The ionization energy is 5.58 eV for promethium, 5.64 eV for samarium, 5.67 eV for europium, 6.15 eV for gadolinium, 5.86 eV for terbium and 5.94 eV for dysprosium.